Simulation summary

Formula, Symmetry, System, Method, Result, measured
As2CaCo3, C2/m, -, r2SCAN meta-GGA, net magnetization 0.8 μ_B/atom, -
C11H9ClN2, P-1, -, r2SCAN+rVV10 shifted to the HSE06 gap, energy at which direct absorption first reaches 1 per micrometre 3.79 eV; computed excess of the optical onset over the energy gap 0.13 eV; energy at which direct absorption first reaches 10 per micrometre 3.87 eV; absorption coefficient at 589 nm from direct transitions 0.00 per μm; photovoltaic efficiency limit of a 0.5 μm film from direct optical transitions 0.3 %, -
Ag2AlF7Zn, Imma, "V_F, 4e site at (0, 0.25, 0.86), most favorable growth conditions for the defect", r2SCAN with HSE06 band edges, defect formation energy at the valence band maximum (q = +1) -0.85 eV; defect formation energy at the valence band maximum (q = 0) 2.40 eV; defect formation energy at the valence band maximum (q = -1) 4.52 eV, -
BaS6Sc4, Cmcm, -, r2SCAN meta-GGA, real relative permittivity (n² − k²) at 633 nm 3.7; imaginary dielectric function ε2(633 nm) 1.7, -
scandium orthotantalate, Pnc2, n-type conduction, r2SCAN + spin-orbit coupling, Seebeck coefficient S at T = 600 K and doping concentration 1e+18 cm⁻³ -690 μV/K; Seebeck coefficient S at T = 600 K and doping concentration 1e+19 cm⁻³ -492 μV/K; Seebeck coefficient S at T = 600 K and doping concentration 1e+20 cm⁻³ -299 μV/K; Seebeck coefficient S at T = 600 K and doping concentration 1e+21 cm⁻³ -139 μV/K, -
Am3LaN4, Cmmm, -, r2SCAN meta-GGA, mean imaginary part of the interband dielectric function from 800 to 2500 nm 15, -
As2BrLa3O7, P42/mnm, -, r2SCAN meta-GGA, computed direct band gap 3.50 eV, -
MgNb2O8Zr, C2, "neutral Mg_Nb (site 2 of 2), 24-atom cell, chemical potentials of the pure elements", DFT (PBEsol), ΔEf 8.0 eV, -
Co3BSn, Pm-3m, -, DFT (PBEsol), lowest optical phonon frequency at Γ (imaginary shown as negative) 146.9 1/cm, -
AlCr5Ir6, Immm, -, r2SCAN meta-GGA, atomic volume 14 Å³ per atom, -
BaCdRb2Sb2, Pmc21, -, r2SCAN+rVV10, Rb 4p orbital occupancy per atom 6.0; DOS-weighted average of E − E_VBM over occupied Rb 4p states -12.36 eV; Ba 5p orbital occupancy per atom 6.0; DOS-weighted average of E − E_VBM over occupied Ba 5p states -13.34 eV; Cd 4d orbital occupancy per atom 10; DOS-weighted average of E − E_VBM over occupied Cd 4d states -8.66 eV, -
half-Heusler CoSnV, -, -, r2SCAN meta-GGA, mean phonon frequency ⟨ω⟩ for V atoms 227 1/cm; mean phonon frequency ⟨ω⟩ for Co atoms 236 1/cm; mean phonon frequency ⟨ω⟩ for Sn atoms 160 1/cm, -
(010) hafnium titanate surface, Cmmm, "top layer O, then HfTiO2, from the bulk band edges", HSE06 hybrid DFT, surface electron affinity (EA) 4.5 eV, -
AgSnSrZn2, Imm2, -, r2SCAN meta-GGA, elastic shear modulus 18.7 GPa; E 50.5 GPa; Poisson's ratio 0.35; ρ_calc 6.48 g/cm^3; inverse volume compressibility 56.5 GPa, -
CuO14S2Tb2Te2, P-1, -, r2SCAN+U, Vzz at the Cu nucleus -18.5 ×10²¹ V/m²; electric field gradient asymmetry η at the copper nucleus 0.39; absolute value of the nuclear quadrupole coupling constant of copper 98.4 MHz; highest Cu NQR frequency 50.4 MHz; Vzz at the Te nucleus -49.3 ×10²¹ V/m²; electric field gradient asymmetry η at the tellurium nucleus 0.19, -
AlLaMoO6, P312, -, r2SCAN meta-GGA, distance to the convex hull 69 meV per atom; cohesive energy (E_coh) 6.30 eV per atom; ρ_calc 5.19 g/cm^3, -
Sr3O2F, Cmcm, -, r2SCAN meta-GGA, Drude plasma frequency 1.81 eV; rms Fermi velocity ⟨v_F²⟩^(1/2) 4.70 ×10⁵ m/s; product of resistivity and mean free path 73.1 ×10⁻¹⁶ Ω m²; minimum unscreened plasma frequency 1.00 eV; plasma frequency along the direction where it is highest 2.78 eV; resistivity scaling figure of merit ρλ for the best axis 33.9 ×10⁻¹⁶ Ω m², -
CoO3Pd, R-3, -, r2SCAN+U, C11 311 GPa; C12 150 GPa; C13 142 GPa; C33 238 GPa; C44 66.8 GPa; C14 2.8 GPa, -
AlMoO4, Cmmm, -, r2SCAN meta-GGA, average spin moment per Mo atom including induced moments 0.64 Bohr magnetons, -
ScYZn10, Pmmm, -, r2SCAN meta-GGA, 4d-projected local density of states at the Fermi level per eV per yttrium atom 0.79; 3d-projected local density of states at the Fermi level per eV per scandium atom 1.02; 3d-projected local density of states at the Fermi level per eV per zinc atom 0.007, -
ε-bismuth sesquioxide, -, -, r2SCAN meta-GGA, atomic volume 18 Å³ per atom, "volume = 17.62 Å³/atom (293 K, diffraction)"
La2Pd3Zn4Al, P-4m2, -, r2SCAN meta-GGA, bulk elastic modulus 92 GPa, -
HgCd3STe3, R3m, -, Stillinger-Weber (force field), lowest optical phonon frequency at Γ (imaginary shown as negative) 33.89 1/cm, -
BaTcBr6, C2/m, -, r2SCAN+rVV10, Vzz at the Ba nucleus -6.12 ×10²¹ V/m²; electric field gradient asymmetry η at the barium nucleus 0.04; absolute value of the nuclear quadrupole coupling constant of barium 34.9 MHz; highest Ba NQR frequency 17.5 MHz; Vzz at the Tc nucleus 0.75 ×10²¹ V/m²; electric field gradient asymmetry η at the technetium nucleus 0.20, -